delafossite InCuO2 (R-3m) / PBEsol / softest optical mode frequency at q = 0 (negative if unstable) 125.0 1/cm / direction-averaged CLTE at room temperature 4.085 10⁻⁶/K / linear thermal expansivity normal to the c-axis at room temperature 4.986 10⁻⁶/K / overall Grueneisen parameter (T = 300 K) 0.636 / heat capacity C_p at room temperature 80.80 J/(mol K) / entropy S at T = 298.15 K 96.92 J/(mol K)
CdBeSSe (P3m1) / PBEsol / softest optical mode frequency at q = 0 (negative if unstable) 72.51 1/cm / direction-averaged CLTE at room temperature 7.038 10⁻⁶/K / linear thermal expansivity normal to the c-axis at room temperature 11.37 10⁻⁶/K / c-axis coefficient of thermal expansion (CTE) at room temperature -1.633 10⁻⁶/K / overall Grueneisen parameter (T = 300 K) 0.712 / heat capacity C_p at room temperature 89.32 J/(mol K)
BaGaSnH (P3m1) / PET-OMAD-S (machine-learned potential) / softest optical mode frequency at q = 0 (negative if unstable) 92.26 1/cm / direction-averaged CLTE at room temperature 16.86 10⁻⁶/K / linear thermal expansivity normal to the c-axis at room temperature 13.41 10⁻⁶/K / c-axis coefficient of thermal expansion (CTE) at room temperature 23.76 10⁻⁶/K / overall Grueneisen parameter (T = 300 K) 1.302 / heat capacity C_p at room temperature 81.96 J/(mol K)
PdAl (P213) / PBEsol / softest optical mode frequency at q = 0 (negative if unstable) 131.1 1/cm / direction-averaged CLTE at room temperature 10.48 10⁻⁶/K / overall Grueneisen parameter (T = 300 K) 1.971 / heat capacity C_p at room temperature 46.60 J/(mol K) / entropy S at T = 298.15 K 57.04 J/(mol K)
LiGaGe (F-43m) / PET-OMAD-S (machine-learned potential) / softest optical mode frequency at q = 0 (negative if unstable) 212.7 1/cm / direction-averaged CLTE at room temperature 18.89 10⁻⁶/K / overall Grueneisen parameter (T = 300 K) 1.391 / heat capacity C_p at room temperature 69.90 J/(mol K) / entropy S at T = 298.15 K 89.94 J/(mol K)
PtS (P42/mmc), at 7.5 GPa / PET-OMAD-S (machine-learned potential) / softest optical mode frequency at q = 0 (negative if unstable) 108.2 1/cm / direction-averaged CLTE at room temperature 5.578 10⁻⁶/K / linear thermal expansivity normal to the c-axis at room temperature 12.11 10⁻⁶/K / c-axis coefficient of thermal expansion (CTE) at room temperature -7.482 10⁻⁶/K / overall Grueneisen parameter (T = 300 K) 1.222 / heat capacity C_p at room temperature 43.00 J/(mol K); vs lab value: PtS (P42/mmc) at ambient pressure: heat capacity 43.4 J/(mol K) (298.15 K, evaluated table of thermochemical data)
PbSnSe2 (R-3m) / PBEsol / softest optical mode frequency at q = 0 (negative if unstable) 44.07 1/cm / direction-averaged CLTE at room temperature 19.16 10⁻⁶/K / overall Grueneisen parameter (T = 300 K) 2.115 / heat capacity C_p at room temperature 101.72 J/(mol K) / entropy S at T = 298.15 K 194.56 J/(mol K)
CaAuSb (F-43m) / PET-OMAD-S (machine-learned potential) / softest optical mode frequency at q = 0 (negative if unstable) 105.7 1/cm / direction-averaged CLTE at room temperature 15.57 10⁻⁶/K / overall Grueneisen parameter (T = 300 K) 1.811 / heat capacity C_p at room temperature 74.04 J/(mol K) / entropy S at T = 298.15 K 125.10 J/(mol K)
wolframite indium tantalate (InTaO4) (P2/c) / PBEsol / softest optical mode frequency at q = 0 (negative if unstable) 106.2 1/cm / direction-averaged CLTE at room temperature 3.899 10⁻⁶/K / overall Grueneisen parameter (T = 300 K) 0.809 / heat capacity C_p at room temperature 114.66 J/(mol K) / entropy S at T = 298.15 K 117.84 J/(mol K)
C15 HfW2 / PBEsol / softest optical mode frequency at q = 0 (negative if unstable) 131.5 1/cm / direction-averaged CLTE at room temperature 4.644 10⁻⁶/K / overall Grueneisen parameter (T = 300 K) 1.472 / heat capacity C_p at room temperature 72.96 J/(mol K) / entropy S at T = 298.15 K 107.07 J/(mol K)
CsLaS2 (R-3m) / PBEsol / softest optical mode frequency at q = 0 (negative if unstable) 56.38 1/cm / direction-averaged CLTE at room temperature 13.80 10⁻⁶/K / linear thermal expansivity normal to the c-axis at room temperature 10.97 10⁻⁶/K / c-axis coefficient of thermal expansion (CTE) at room temperature 19.46 10⁻⁶/K / overall Grueneisen parameter (T = 300 K) 1.332 / heat capacity C_p at room temperature 97.08 J/(mol K)
cubic barium fluoride (BaF2) (Fm-3m) / PET-OMAD-S (machine-learned potential) / softest optical mode frequency at q = 0 (negative if unstable) 174.5 1/cm / direction-averaged CLTE at room temperature 20.83 10⁻⁶/K / overall Grueneisen parameter (T = 300 K) 1.921 / heat capacity C_p at room temperature 72.60 J/(mol K) / entropy S at T = 298.15 K 98.97 J/(mol K); vs lab value: Grüneisen parameter 1.806 (fluorite, single crystal, 298 K), heat capacity 71.1 J/(mol K) (300.7 K), standard entropy 96.4 J/(mol K) (298 K)
ordered Mg0.5Zn0.5Te (P-4m2) / PBEsol / softest optical mode frequency at q = 0 (negative if unstable) 49.43 1/cm / direction-averaged CLTE at room temperature 5.719 10⁻⁶/K / overall Grueneisen parameter (T = 300 K) 0.575 / heat capacity C_p at room temperature 47.60 J/(mol K) / entropy S at T = 298.15 K 80.28 J/(mol K)
TiMo2 (I4/mmm) / PET-OMAD-S (machine-learned potential) / softest optical mode frequency at q = 0 (negative if unstable) 213.4 1/cm / direction-averaged CLTE at room temperature 6.267 10⁻⁶/K / linear thermal expansivity normal to the c-axis at room temperature 4.850 10⁻⁶/K / c-axis coefficient of thermal expansion (CTE) at room temperature 9.102 10⁻⁶/K / overall Grueneisen parameter (T = 300 K) 1.441 / heat capacity C_p at room temperature 69.54 J/(mol K)
hexagonal close-packed ruthenium (Ru) / PBEsol / softest optical mode frequency at q = 0 (negative if unstable) 196.2 1/cm / direction-averaged CLTE at room temperature 5.826 10⁻⁶/K / linear thermal expansivity normal to the c-axis at room temperature 5.247 10⁻⁶/K / c-axis coefficient of thermal expansion (CTE) at room temperature 6.983 10⁻⁶/K / overall Grueneisen parameter (T = 300 K) 2.089 / heat capacity C_p at room temperature 23.78 J/(mol K); vs lab value: linear thermal expansion coefficient 6.4 10⁻⁶/K (hcp), linear thermal expansion coefficient 6.7 10⁻⁶/K (hcp, in the basal plane, 300 K), linear thermal expansion coefficient 8.6 10⁻⁶/K (hexagonal, along c, 298 K), heat capacity 24.1 J/(mol K) (hexagonal, 298 K)
ordered Ga0.75Al0.25P (P-4m2) / PBEsol / softest optical mode frequency at q = 0 (negative if unstable) 84.49 1/cm / direction-averaged CLTE at room temperature 4.499 10⁻⁶/K / overall Grueneisen parameter (T = 300 K) 0.649 / heat capacity C_p at room temperature 43.16 J/(mol K) / entropy S at T = 298.15 K 49.98 J/(mol K)
wurtzite aluminum nitride (AlN) / PBEsol / softest optical mode frequency at q = 0 (negative if unstable) 235.5 1/cm / direction-averaged CLTE at room temperature 2.967 10⁻⁶/K / linear thermal expansivity normal to the c-axis at room temperature 3.173 10⁻⁶/K / c-axis coefficient of thermal expansion (CTE) at room temperature 2.554 10⁻⁶/K / overall Grueneisen parameter (T = 300 K) 0.741 / heat capacity C_p at room temperature 30.60 J/(mol K); vs lab value: linear thermal expansion coefficient 4.8 10⁻⁶/K (ceramic), linear thermal expansion coefficient 3.042 10⁻⁶/K (in the basal plane, 300 K, handbook value), linear thermal expansion coefficient 4.2 10⁻⁶/K (along c, 293 to 1073 K), heat capacity 30 J/(mol K) (298 K)
VPd2 (Immm) / PBEsol / softest optical mode frequency at q = 0 (negative if unstable) 142.0 1/cm / direction-averaged CLTE at room temperature 9.301 10⁻⁶/K / overall Grueneisen parameter (T = 300 K) 2.181 / heat capacity C_p at room temperature 73.32 J/(mol K) / entropy S at T = 298.15 K 95.37 J/(mol K)
In2AlPSb2 (I-4m2) / PBEsol / softest optical mode frequency at q = 0 (negative if unstable) 46.27 1/cm / direction-averaged CLTE at room temperature 4.709 10⁻⁶/K / overall Grueneisen parameter (T = 300 K) 0.573 / heat capacity C_p at room temperature 139.98 J/(mol K) / entropy S at T = 298.15 K 221.22 J/(mol K)
InAl2P2As (I-4m2) / PBEsol / softest optical mode frequency at q = 0 (negative if unstable) 78.43 1/cm / mean clamped-ion dielectric constant 9.573 / direction-averaged CLTE at room temperature 3.770 10⁻⁶/K / overall Grueneisen parameter (T = 300 K) 0.534 / heat capacity C_p at room temperature 131.16 J/(mol K) / entropy S at T = 298.15 K 162.18 J/(mol K)
ordered Cd0.5Zn0.5Se (P3m1) / PBEsol / softest optical mode frequency at q = 0 (negative if unstable) 38.00 1/cm / direction-averaged CLTE at room temperature 5.606 10⁻⁶/K / linear thermal expansivity normal to the c-axis at room temperature 6.431 10⁻⁶/K / c-axis coefficient of thermal expansion (CTE) at room temperature 3.957 10⁻⁶/K / overall Grueneisen parameter (T = 300 K) 0.600 / heat capacity C_p at room temperature 47.94 J/(mol K)
hcp rhenium (Re) (P63/mmc) / PBEsol / softest optical mode frequency at q = 0 (negative if unstable) 83.27 1/cm / direction-averaged CLTE at room temperature 5.524 10⁻⁶/K / linear thermal expansivity normal to the c-axis at room temperature 5.834 10⁻⁶/K / c-axis coefficient of thermal expansion (CTE) at room temperature 4.902 10⁻⁶/K / overall Grueneisen parameter (T = 300 K) 2.377 / heat capacity C_p at room temperature 24.83 J/(mol K); vs lab value: linear thermal expansion coefficient 6.7 10⁻⁶/K (hcp, 293 K), linear thermal expansion coefficient 6.7 10⁻⁶/K (hcp (A3), in the basal plane, 293 to 773 K), linear thermal expansion coefficient 6.25 10⁻⁶/K (along c, 293 to 1200 K), Grüneisen parameter 2.44, heat capacity 25.7 J/(mol K) (hexagonal, 298 K)
RbAuTe (P63/mmc) / PET-OMAD-S (machine-learned potential) / softest optical mode frequency at q = 0 (negative if unstable) 28.88 1/cm / direction-averaged CLTE at room temperature 20.39 10⁻⁶/K / linear thermal expansivity normal to the c-axis at room temperature 9.978 10⁻⁶/K / c-axis coefficient of thermal expansion (CTE) at room temperature 41.21 10⁻⁶/K / overall Grueneisen parameter (T = 300 K) 1.208 / heat capacity C_p at room temperature 75.36 J/(mol K)
MgAgAs-type TiPtGe, P = 3 GPa / PET-OMAD-S (machine-learned potential) / softest optical mode frequency at q = 0 (negative if unstable) 206.5 1/cm / direction-averaged CLTE at room temperature 7.425 10⁻⁶/K / overall Grueneisen parameter (T = 300 K) 1.709 / heat capacity C_p at room temperature 69.87 J/(mol K) / entropy S at T = 298.15 K 91.02 J/(mol K)
CaRu2As2 (I4/mmm) / PBEsol / softest optical mode frequency at q = 0 (negative if unstable) 142.4 1/cm / direction-averaged CLTE at room temperature 10.88 10⁻⁶/K / overall Grueneisen parameter (T = 300 K) 1.649 / heat capacity C_p at room temperature 118.95 J/(mol K) / entropy S at T = 298.15 K 156.05 J/(mol K)
InPS4 (I-4) / PBEsol / softest optical mode frequency at q = 0 (negative if unstable) 80.62 1/cm / direction-averaged CLTE at room temperature 15.16 10⁻⁶/K / overall Grueneisen parameter (T = 300 K) 0.623 / heat capacity C_p at room temperature 130.26 J/(mol K) / entropy S at T = 298.15 K 177.78 J/(mol K)
LiYS2 (R-3m) / PBEsol / softest optical mode frequency at q = 0 (negative if unstable) 164.9 1/cm / direction-averaged CLTE at room temperature 20.49 10⁻⁶/K / linear thermal expansivity normal to the c-axis at room temperature 16.04 10⁻⁶/K / c-axis coefficient of thermal expansion (CTE) at room temperature 29.41 10⁻⁶/K / overall Grueneisen parameter (T = 300 K) 1.619 / heat capacity C_p at room temperature 94.40 J/(mol K)
L12 ScAl3 (Pm-3m) / PET-OMAD-S (machine-learned potential) / softest optical mode frequency at q = 0 (negative if unstable) 227.3 1/cm / direction-averaged CLTE at room temperature 14.97 10⁻⁶/K / overall Grueneisen parameter (T = 300 K) 1.692 / heat capacity C_p at room temperature 91.32 J/(mol K) / entropy S at T = 298.15 K 95.80 J/(mol K); vs lab value: linear thermal expansion coefficient 16 10⁻⁶/K (polycrystal, 298 to 1173 K, push-rod dilatometry)
L21 ZrNi2Al / PET-OMAD-S (machine-learned potential) / softest optical mode frequency at q = 0 (negative if unstable) 100.7 1/cm / direction-averaged CLTE at room temperature 13.46 10⁻⁶/K / overall Grueneisen parameter (T = 300 K) 2.192 / heat capacity C_p at room temperature 95.76 J/(mol K) / entropy S at T = 298.15 K 135.08 J/(mol K)
γ-MoC (P-6m2), at 10 GPa / PBEsol / softest optical mode frequency at q = 0 (negative if unstable) 579.5 1/cm / direction-averaged CLTE at room temperature 3.235 10⁻⁶/K / linear thermal expansivity normal to the c-axis at room temperature 3.356 10⁻⁶/K / c-axis coefficient of thermal expansion (CTE) at room temperature 2.993 10⁻⁶/K / overall Grueneisen parameter (T = 300 K) 1.417 / heat capacity C_p at room temperature 33.88 J/(mol K); vs lab value: MoC (hexagonal) at ambient pressure: linear thermal expansion coefficient 5.76 10⁻⁶/K; MoC (phase not stated) at ambient pressure: linear thermal expansion coefficient 5.95 10⁻⁶/K (273 to 1073 K), linear thermal expansion coefficient 5.67 10⁻⁶/K (298 to 1273 K), heat capacity 8.99 cal/(mol K) (298 K)
hcp yttrium (Y) (P63/mmc), P = 2 GPa / PBEsol / softest optical mode frequency at q = 0 (negative if unstable) 88.57 1/cm / direction-averaged CLTE at room temperature 5.499 10⁻⁶/K / overall Grueneisen parameter (T = 300 K) 0.548 / heat capacity C_p at room temperature 25.63 J/(mol K) / entropy S at T = 298.15 K 43.78 J/(mol K); vs lab value: Y (P63/mmc) at ambient pressure: Grüneisen parameter 1, heat capacity 26.5 J/(mol K) (298.15 K, evaluated compilation); Y (SOL-A, P63/mmc) at ambient pressure: standard entropy 10.62 cal/(mol K) (298 K); Y (hexagonal, P63/mmc) at ambient pressure: linear thermal expansion coefficient 10.8 10⁻⁶/K
InGa2P3 (I-4m2) / PBEsol / softest optical mode frequency at q = 0 (negative if unstable) 73.58 1/cm / direction-averaged CLTE at room temperature 4.893 10⁻⁶/K / overall Grueneisen parameter (T = 300 K) 0.675 / heat capacity C_p at room temperature 133.20 J/(mol K) / entropy S at T = 298.15 K 170.40 J/(mol K)